Calculated properties

formula & symmetry & case & theory & remark & result & measured \\
\hline
HfTaNb2C4 & I-4m2, #119 & - & DFT (r2SCAN) & - & volume 11.5 Å³/atom & - \\
Tl3SbO3 & P-3, #147 & - & r2SCAN+rVV10 & - & magnetic moment 0.00 μB/atom & - \\
Ta4W3C4 & I4/mmm & - & DFT-PBE & - & density 15.77 g/cm³; energy above competing phases 19 meV/atom; cohesive energy 8.53 eV/atom; states at Fermi level 0.25 per eV per atom & - \\
Cr2SnS4 & Imma & - & DFT (r2SCAN) & - & density 4.16 g/cm³; energy above competing phases 90 meV/atom; cohesive energy 3.95 eV/atom; states at Fermi level 0.06 per eV per atom & - \\
SrPd2As2 & Fmmm, #69 & - & DFT-PBEsol & - & lattice constant a 6.135 Å; lattice constant b 6.181 Å; lattice constant c 10.25 Å; density 7.696 g/cm³; mean distance to the nearest neighbour 2.688 Å; mean distance from Sr to its 16 nearest neighbours 3.347 Å & - \\
EuBiO3 & P4/nmm, #129 & - & r2SCAN+rVV10 & the magnetic order is undecided & largest atomic moment 5.94 μB; magnetisation 0.87 T; size of the spin polarisation at Fermi level 84 %; lead of parallel spins over the best other order 0.0 meV per magnetic atom & - \\
ordered Cs0.5Li1.5CdS2 & I-4m2, #119 & - & hybrid DFT (HSE06) & - & magnetic moment 0.00 μB/atom & - \\
InSbTe3 & - & substitutional Bi on the Te site (next to 3 In and 3 Sb) in a sheet, substituted fraction x = 1/12 & PBE+D3(BJ) & - & work function 4.95 eV & - \\
lizardite-1T (Mg3Si2O5(OH)4) & - & - & r2SCAN+rVV10 & - & formation energy -2.46 eV/atom & Mg3Si2O5(OH)4 (chrysotile, antigorite): formation enthalpy = -4360 kJ/mol (298.15 K) \\
RbLi2AsS4 & I-42m, #121 & - & DFT (r2SCAN) & - & density 2.66 g/cm³; energy above competing phases 3 meV/atom; cohesive energy 3.31 eV/atom & - \\
CaZn3O4 & P-43m & - & DFT-PBEsol & - & calculated band gap 1.47 eV & - \\
CaO & P63/mmc, #194 & - & DFT (r2SCAN) & - & volume 13.8 Å³/atom & CaO (Fm-3m): volume = 13.91 Å³/atom (diffraction) \\
VNBr2 & Cmc21, #36 & without spin polarization & r2SCAN+rVV10 & - & density 3.28 g/cm³; cohesive energy 3.96 eV/atom & - \\
AlBP2 & P3m1 & - & DFT-PBE & - & volume 16.2 Å³/atom & - \\
ScSbO4 & I-4m2, #119 & - & hybrid DFT (HSE06) & - & volume 13.2 Å³/atom & - \\
TaIrTe4 & Pmn21, #31 & isolated sheet, number of layers: 1 & PET-MAD-S 1.6+D3(BJ) (machine-learned potential) & - & cleavage energy 0.44 J/m2 & - \\